Computed values

1. Ba2TiSnO6 (Fm-3m), +2.25% biaxial strain in the (110) plane, other dimensions held: PBE static dielectric constant 64
2. PbLi₈O₆ (R3̄), +4.5% [11̄00]/[0001] shear strain: PBEsol static dielectric constant 12
3. Lu₄B₂O₁₅C₃ (C2/c): r2SCAN static dielectric constant 10
4. HfGeO₄ (I4̄m2), using the HfSiO₄ cell parameters: LDA static dielectric constant 10
5. GeSiN₂O (Cm), biaxially strained by -2.25% in the (100) plane, cell otherwise fixed: PBEsol static dielectric constant 7
6. c-Na₃SbS₄: r2SCAN+rVV10 static dielectric constant 13
7. HfSSe (P3̄m1): PBE+D3(BJ) static dielectric constant 37 [measured: static permittivity 37 (CdI2 type, in the basal plane, 298 K, from oscillator fit to reflectance, infrared reflectance)]
8. AgKCl₂ (R3̄m): r2SCAN static dielectric constant 7
9. BeKBO₃ (P2₁): r2SCAN+rVV10 static dielectric constant 6
10. zincblende BeS: PBEsol static dielectric constant 7
11. SrBa₂Cl₆ (I4/mmm): r2SCAN+rVV10 static dielectric constant 7
12. 4H-SiC (P63mc), -1.6% biaxial strain in the (0001) plane: PBEsol static dielectric constant 10 [measured: unstrained SiC (4H, P63mc): static permittivity 9.7 (300 K)]
13. corundum-type In₂O₃ (R3̄c): PBE (remark: doubtful) static dielectric constant 14
14. w-BN (P63mc), -2.4% uniaxial strain along [1-100]: PBE static dielectric constant 7 [measured: unstrained BN (phase not stated): static permittivity 7.1]
15. cubic In₂Ge₂O₇, at 2 gigapascals: PBEsol static dielectric constant 19
16. NbON (I4₁md): r2SCAN+rVV10 static dielectric constant 58
17. AlCaLiN₂ (P2₁/c): r2SCAN static dielectric constant 13
18. TaAlBa₂O₆ (Fm3̄m): PBEsol static dielectric constant 23
19. GaPO4 (P21/c): r2SCAN static dielectric constant 7 [measured: GaPO4 (α, P3121): static permittivity 6.1 (single crystal, along a, 298 K)]
20. ordered SbCl₁.₅I₁.₅ (P31m): PBE+D3(BJ) static dielectric constant 23
21. InAlZnSe₄ (I4̄): PBEsol static dielectric constant 11
22. ordered Mg₀.₅Cd₀.₂₅Zn₀.₂₅S (C2/m): PBEsol (remark: doubtful) static dielectric constant 29
23. ordered CuAl₀.₅Ga₀.₅S₂ (I4̄), biaxially strained by -3% in the (001) plane, cell otherwise fixed: PBE static dielectric constant 9
24. KSbSe₂ (C2/c): r2SCAN+rVV10 static dielectric constant 17
25. VMgLiO₄ (Imma): r2SCAN static dielectric constant 12 [measured: VMgLiO4 (Cmcm): static permittivity 9.1 (microwave dielectric measurement)]
26. VHgO₃ (C2/m): r2SCAN+rVV10 static dielectric constant 16
27. wurtzite InP, +2% uniaxial strain parallel to [0001]: r2SCAN (remark: doubtful) static dielectric constant 12 [measured: unstrained InP (zincblende, F-43m): static permittivity 12.4 (298 K)]
28. BiNaS₂ (C2/c): r2SCAN static dielectric constant 38
29. SiGe5N8 (I-4): PBEsol static dielectric constant 12
30. SnRb₂F₆ (P3̄m1): r2SCAN static dielectric constant 6
31. ordered Si₀.₅Ge₀.₅O₂ (C222₁): PBEsol static dielectric constant 5
32. ReBiCs₂O₆ (C2/c): r2SCAN static dielectric constant 7